palladium (Pd) in Fm-3m, pressure: 10 GPa by DFT (PBE) → V/N 14.6 A^3/atom; vs measured: Pd (Fm-3m) at ambient pressure: volume = 14.71 Å³/atom (diffraction)
potassium gold niobium oxide K₂AuNbO₄ in Amm2 by r2SCAN+rVV10 → V/N 15.8 A^3/atom
barium vanadium sulfide Ba₃V₂S₈ in R-3m by DFT (PBE) → V/N 31.0 A^3/atom
CaNdNi2 in P3m1 by r2SCAN meta-GGA → V/N 24.8 A^3/atom
intermetallic BaAgBi in P6₃/mmc by DFT (PBE) → V/N 34.1 A^3/atom; vs measured: volume = 32.39 Å³/atom (diffraction)
CdAsP in P4₁22 by r2SCAN+rVV10 → V/N 23.4 A^3/atom
CrMn3O8 in C2/m, -0.8% uniaxial strain along [001] by MACE-MPA-0 (machine-learned potential) → V/N 9.8 A^3/atom
rock-salt sodium chloride in Fm-3m by MACE-MPA-0 (machine-learned potential) → V/N 23.3 A^3/atom; vs measured: volume = 22.19 Å³/atom (diffraction)
calcium aluminum silicide CaAlSi in Cmcm by r2SCAN meta-GGA → V/N 20.8 A^3/atom
rock-salt SrS in Fm-3m by SCAN → V/N 27.5 A^3/atom; vs measured: volume = 27.26 Å³/atom (diffraction)
TaWO₂Cl₅ in Immm by r2SCAN+rVV10 → V/N 21.6 A^3/atom
diiridium phosphide (Ir₂P) in Fm-3m by DFT (PBE) → V/N 14.5 A^3/atom; vs measured: volume = 14.19 Å³/atom (diffraction)
Hf3TaB8 in P6/mmm by DFT (PBEsol) → V/N 9.5 A^3/atom
yttrium indium tin telluride Y₃In₃SnTe₇ in R3 by r2SCAN meta-GGA → V/N 33.7 A^3/atom
HfTaNi6 in P-6m2, -1% biaxial strain in the (11-20) plane by DFT (PBEsol) → V/N 12.0 A^3/atom
intermetallic LaZn₄ in I4/mmm by DFT (PBE) → V/N 19.9 A^3/atom; vs measured: LaZn4 (Cmcm): volume = 20.01 Å³/atom (296 K, diffraction)
Th3P4-type La₃Te₄ by r2SCAN+rVV10 → V/N 32.2 A^3/atom; vs measured: volume = 31.79 Å³/atom (diffraction)
ruthenium rhodium antimonide RuRhSb₂ in P2₁ by r2SCAN meta-GGA → V/N 18.0 A^3/atom
Ag in Fm-3m by r2SCAN+D4 → V/N 17.1 A^3/atom; vs measured: volume = 17.06 Å³/atom (diffraction)
rubidium palladium carbide Rb₂PdC₄ in P-3m1 by r2SCAN+rVV10 → V/N 26.9 A^3/atom
Mn2Rh4PtAlB2 in P4/mbm, no spin by r2SCAN meta-GGA → V/N 11.9 A^3/atom
intermetallic CuPt in P4/mmm by DFT (PBEsol) → V/N 13.3 A^3/atom
Na₂TeI₂Cl₄ in C2/m by r2SCAN+rVV10 → V/N 29.3 A^3/atom
LiCa2Ta3O10 in I-4m2 by r2SCAN meta-GGA → V/N 13.1 A^3/atom